Simulation summary

Li2Y2FeS5 in Cm, #8 was studied in DFT-r2SCAN, where its volume equals 20.2 Å³ per atom. Within HSEsol, Nb3Mo3RuCu in Pmm2, #25 is found to have a volume of 15.3 Å³ per atom. Within DFT-HSE06, CsK2Co3Se6 in C2/m is found to have a volume of 22.1 Å³ per atom. MgZnS2 in I-42d (+2% uniaxial strain along [110]) was studied in PET-OMat-S (machine-learned potential), where its volume equals 21.8 Å³ per atom. TlCo2SbCl8 in C2/m, #12 was studied in r²SCAN+U+rVV10, where its volume equals 27.6 Å³ per atom. PbMgI4 in C2/m was studied in r²SCAN+rVV10, where its volume equals 38.7 Å³ per atom. Within r²SCAN+rVV10, C16H28Mg3N2O24 in P-1 is found to have a volume of 8.7 Å³ per atom. Within DFT-HSE06, Na2CuSnCl6 in R3, #146 is found to have a volume of 24.3 Å³ per atom. MgGa2GeP4 in I-42m, #121 was studied in DFT-r2SCAN, where its volume equals 21.1 Å³ per atom. GaGeSe3 in P-31m, #162 was studied in r²SCAN+rVV10, where its volume equals 23.8 Å³ per atom. Within DFT-PBEsol, zirconium orthogermanate (ZrGeO4) in P4/nbm, #125 ((001)-plane biaxial strain: +2%) is found to have a volume of 10.5 Å³ per atom. In the lab, unstrained ZrGeO4 (I41/a) shows a volume of 10.41 Å³/atom (diffraction). Pd6PtGa2 in Fmmm, #69 was studied in DFT-r2SCAN, where its volume equals 14.8 Å³ per atom. Within r²SCAN+rVV10, NaSnGaF6 in P3 is found to have a volume of 13.0 Å³ per atom. elpasolite Cs2KCrF6 was studied in DFT-r2SCAN, where its volume equals 18.2 Å³ per atom. Experimentally, it has a volume of 18.25 Å³/atom (diffraction). Within rev-vdW-DF2, magnesium silicon nitride (MgSiN2) in P-6m2, #187 is found to have a volume of 13.3 Å³ per atom. TiCuPtAl in F-43m, #216 was studied in SevenNet-0 (machine-learned potential) (remark: doubtful: it relaxed to a cell whose proportions differ from the given one's by over 8%), where its volume equals 14.4 Å³ per atom. Within DFT-r2SCAN, ordered W0.5Mo0.5Be2 in P-3m1, #164 is found to have a volume of 10.4 Å³ per atom. Within DFT-r2SCAN, Ta2V3B6 in Cmmm, #65 is found to have a volume of 9.5 Å³ per atom. Within DFT-r2SCAN, ScInAl2O6 in P2/m, #10 is found to have a volume of 11.5 Å³ per atom. PbZrF8 in I-4m2 was studied in DFT-r2SCAN, where its volume equals 12.7 Å³ per atom. Within DFT-r2SCAN, HoYRu2B4 in Pmn2_1, #31 is found to have a volume of 12.3 Å³ per atom. Within r²SCAN+rVV10, HfZrSe2Te2 in C2/m (-0.8% biaxial strain in the (100) plane) is found to have a volume of 28.3 Å³ per atom. Ba2ScPt4Sn3 in P-4m2, #115 was studied in DFT-r2SCAN, where its volume equals 24.2 Å³ per atom. Within DFT-r2SCAN, CuAu14Zn in Amm2 is found to have a volume of 17.0 Å³ per atom. Within DFT-r2SCAN, BiInO2 in R-3m, #166 is found to have a volume of 16.8 Å³ per atom. Within DFT-r2SCAN, AcInF6 in Fm-3m, #225 is found to have a volume of 22.7 Å³ per atom. LiBTe2 in I-42d was studied in r²SCAN+rVV10, where its volume equals 23.2 Å³ per atom. Within DFT-r2SCAN, Ca2PdAg in P2_1/m, #11 is found to have a volume of 24.9 Å³ per atom. TiV2Sb in P4_2/mmc, #131 was studied in DFT-r2SCAN, where its volume equals 16.1 Å³ per atom. BiAuO3 in Pbcm, #57 was studied in DFT-r2SCAN, where its volume equals 14.8 Å³ per atom. Within r²SCAN+rVV10, C16H16CdN6O8 in P-1 is found to have a volume of 9.1 Å³ per atom. When it is measured, the volume is 9.49 Å³/atom (173 K, diffraction). Ta6FeRu5 in Immm, #71 was studied in DFT-r2SCAN, where its volume equals 15.5 Å³ per atom.